DFT results

r²SCAN+U predicts that Na2Sr3NpO6 [C2/m] has a computed lowest direct bandgap of 2.51 eV and a computed energy gap including spin-orbit interaction of 2.38 eV.
hybrid DFT (HSE06) gives Sr2ZnWO6 [I4/m] a computed lowest direct bandgap of 4.73 eV, a computed energy gap including spin-orbit interaction of 4.51 eV and a computed smallest direct gap including spin–orbit coupling (SOC) of 4.68 eV.
hybrid DFT (HSE06) gives monoclinic C9H5N3 [P2_1/c, monoclinic] a computed lowest direct bandgap of 3.14 eV and a computed energy gap including spin-orbit interaction of 3.13 eV.
HSE06+D3 predicts that rhombohedral LuBiPo3 [R3m, rhombohedral] has a computed lowest direct bandgap of 0.55 eV, a ρ of 10.00 g/cm^3 and an energy above the convex hull of competing phases of 16 meV per atom.
hybrid DFT (HSE06) gives C12H12CdO6 [C2221] a computed lowest direct bandgap of 3.47 eV and a computed energy gap including spin-orbit interaction of 3.30 eV.
hybrid DFT (HSE06) gives triclinic C20H12ClO2PS [P-1, triclinic] a computed lowest direct bandgap of 3.45 eV and a computed energy gap including spin-orbit interaction of 3.45 eV.
hybrid DFT (HSE06) predicts that Na3Ac2BiS6 [C2/m] has a computed lowest direct bandgap of 3.87 eV, a computed energy gap including spin-orbit interaction of 2.90 eV and a computed smallest direct gap including spin–orbit coupling (SOC) of 2.99 eV.
hybrid DFT (HSE06) predicts that rhombohedral RbBiTeSe [R3m, rhombohedral] has a computed lowest direct bandgap of 1.98 eV, a computed energy gap including spin-orbit interaction of 1.03 eV and a computed smallest direct gap including spin–orbit coupling (SOC) of 1.13 eV.
r²SCAN+rVV10 gives RbAgPaTe3 [Cmcm] a computed lowest direct bandgap of 0.82 eV and a computed energy gap including spin-orbit interaction of 0.66 eV.
hybrid DFT (HSE06) predicts that monoclinic NaAlHfSe4 [C2/m, monoclinic] has a computed lowest direct bandgap of 1.56 eV and a computed energy gap including spin-orbit interaction of 1.51 eV.
hybrid DFT (HSE06) gives LaMg2VN4 [Pmn21] a computed lowest direct bandgap of 3.53 eV and a computed energy gap including spin-orbit interaction of 3.48 eV.
hybrid DFT (HSE06) predicts that InTaOBr2Cl2 [C2] has a computed lowest direct bandgap of 2.50 eV, a computed energy gap including spin-orbit interaction of 2.00 eV and a computed smallest direct gap including spin–orbit coupling (SOC) of 2.41 eV.
DFT (r2SCAN) predicts that orthorhombic Rb2AgBrF3 [Amm2, orthorhombic] has a computed lowest direct bandgap of 0.86 eV.
hybrid DFT (HSE06) predicts that triclinic C6H17Cl3GeO2P2 [P-1, triclinic] has a computed lowest direct bandgap of 4.67 eV and a computed energy gap including spin-orbit interaction of 4.64 eV.
hybrid DFT (HSE06) predicts that orthorhombic ordered In0.5Ga0.5N [Pna2_1, orthorhombic] has a computed lowest direct bandgap of 1.72 eV. In experiments on In0.5Ga0.5N (alloy, wurtzite, P63mc), the band gap is 1.75 eV (film, 295 K, optical absorption).
hybrid DFT (HSE06) gives cubic Ca6TcO8 [Fm-3m, cubic] a computed lowest direct bandgap of 3.63 eV.
hybrid DFT (HSE06) gives FrK4F5 [C2/m] a computed lowest direct bandgap of 7.46 eV, a computed energy gap including spin-orbit interaction of 7.14 eV and a computed smallest direct gap including spin–orbit coupling (SOC) of 7.24 eV.
G0W0 from HSE06 predicts that triclinic TlInP2Se6 [P-1, triclinic] (structure relaxed with r2SCAN+rVV10) has a computed lowest direct bandgap of 2.80 eV.
hybrid DFT (HSE06) predicts that orthorhombic K2CuNbSe4 [Fddd, orthorhombic] has a computed lowest direct bandgap of 2.70 eV and a computed energy gap including spin-orbit interaction of 2.49 eV.
hybrid DFT (HSE06) predicts that orthorhombic NaRhGeO4 [Imma, orthorhombic] has a computed lowest direct bandgap of 3.71 eV and a computed energy gap including spin-orbit interaction of 3.44 eV.
hybrid DFT (HSE06) predicts that orthorhombic HgS [Fddd, orthorhombic] has a computed lowest direct bandgap of 1.25 eV, a computed energy gap including spin-orbit interaction of 1.25 eV and a computed smallest direct gap including spin–orbit coupling (SOC) of 1.25 eV. Measurements on HgS (P3221) find a band gap of 2.0 eV. Measurements on HgS (red HgS, P3121) find a band gap of 2.1 eV.
DFT (r2SCAN) predicts that triclinic Hg2Mo2O7 [P-1, triclinic] has a computed lowest direct bandgap of 2.45 eV and a computed energy gap including spin-orbit interaction of 2.43 eV.
hybrid DFT (HSE06) predicts that trigonal FeTiAsO6 [P-31c, trigonal] has a computed lowest direct bandgap of 3.26 eV.
hybrid DFT (HSE06) gives MgAl2O4 spinel [Fd-3m, cubic] a computed lowest direct bandgap of 7.19 eV.